First-principles data

Experimentally, Mg2Sn (Fm-3m) has a Debye temperature of 340 K (from elastic constants, from measured elastic constants). PBEsol gives antifluorite dimagnesium stannide a Hill-averaged Poisson ratio of 0.231, a longitudinal sound velocity v_l (polycrystalline) of 4.766 km/s, a transverse wave speed c_T in a polycrystalline solid of 2.818 km/s and a θ_D^el of 315.6 K.
Measurements on unstrained CdSe (P63mc) find a Poisson's ratio of 0.37, a longitudinal speed of sound of 3.68 km/s (polycrystal, 295 K, ultrasonic pulse-echo) and a Debye temperature of 180 K. Measurements on unstrained CdSe (hexagonal, class 6mm, P63mc) find a transverse speed of sound of 1540 m/s (piezoelectrically stiffened shear mode v4D). PBEsol gives zinc-blende cadmium(II) selenide (-1% biaxial strain in the (001) plane) a Hill-averaged Poisson ratio of 0.369, a longitudinal sound velocity v_l (polycrystalline) of 3.582 km/s, a transverse wave speed c_T in a polycrystalline solid of 1.632 km/s and a θ_D^el of 180.4 K.